Calculated properties

CIN in R3m, at 4 GPa
functional: r²SCAN+D3(BJ)
remark: without LO-TO splitting
highest zone-center phonon frequency: 2225 cm⁻¹
measured: CIN (R3m) at ambient pressure: highest zone-centre phonon = 2172 cm⁻¹ (78 K, Raman)

Mo2Ir in P-6m2
functional: PBEsol
remark: without LO-TO splitting
highest zone-center phonon frequency: 264 cm⁻¹

KSrAsO4·8H2O in I4_1md
functional: r2SCAN
remark: without LO-TO splitting
highest zone-center phonon frequency: 3537 cm⁻¹

Ti2NiPt in P4mm
functional: PET-OMat-S (machine-learned potential)
remark: without LO-TO splitting
highest zone-center phonon frequency: 258 cm⁻¹

Y3Ag2Ga in P4/mmm
functional: r2SCAN
remark: without LO-TO splitting
highest zone-center phonon frequency: 157 cm⁻¹

Ni2AuGa in P4/mmm, -1.2% biaxial strain in the (001) plane
functional: HSE06
remark: without LO-TO splitting
highest zone-center phonon frequency: 242 cm⁻¹

Ta3WCo2 in Fmm2, -1.5% biaxial strain in the (001) plane
functional: PBEsol
remark: without LO-TO splitting
highest zone-center phonon frequency: 373 cm⁻¹

MgB2GeO6 in R-3, +1.5% biaxial strain in the (11-20) plane
functional: PBEsol
remark: without LO-TO splitting
highest zone-center phonon frequency: 1229 cm⁻¹